Values from experiment

Task: give the experimental result for C3H9O2N2Cl (P21, 34 atoms per cell, 293 K, diffraction).
Answer: cell volume 322 Å³

Task: give the experimental result for Ce7O12 (R-3, hexagonal axes, Z = 3, neutron diffraction).
Answer: cell volume 901 Å³

Task: give the experimental result for KCrF3 (C2/m, Z = 4, diffraction).
Answer: cell volume 291 Å³

Q: What cell volume has been measured for CdGa2Se4 (defect chalcopyrite, I-4, Z = 2, 298 K)?
A: 354 Å³.

Q: What cell volume has been measured for GdB6 (Pm-3m, 7 atoms per cell, diffraction)?
A: 70 Å³.

Q: What cell volume has been measured for Hg7Cl2O3 (Pbcm, 48 atoms per cell, diffraction)?
A: 1060 Å³.

Task: give the experimental result for Mo2B (CuAl2 type, I4/mcm, 12 atoms per cell).
Answer: cell volume 146 Å³

Task: give the experimental result for GaN (hexagonal, P63mc, Z = 2).
Answer: cell volume 46 Å³

Q: What cell volume has been measured for AgBi2Se3Cl (P21/m, 14 atoms per cell, diffraction)?
A: 354 Å³.

Task: give the experimental result for Ba3Fe2ReO9 (hexagonal BaTiO3 type, P63/mmc, 30 atoms per cell).
Answer: cell volume 412 Å³

Task: give the experimental result for CdH5C3N2Cl3 (C2/c, 112 atoms per cell, 173 K, diffraction).
Answer: cell volume 1570 Å³

Q: What cell volume has been measured for MnBi (NiAs type, P63/mmc, 4 atoms per cell, 300 K)?
A: 98 Å³.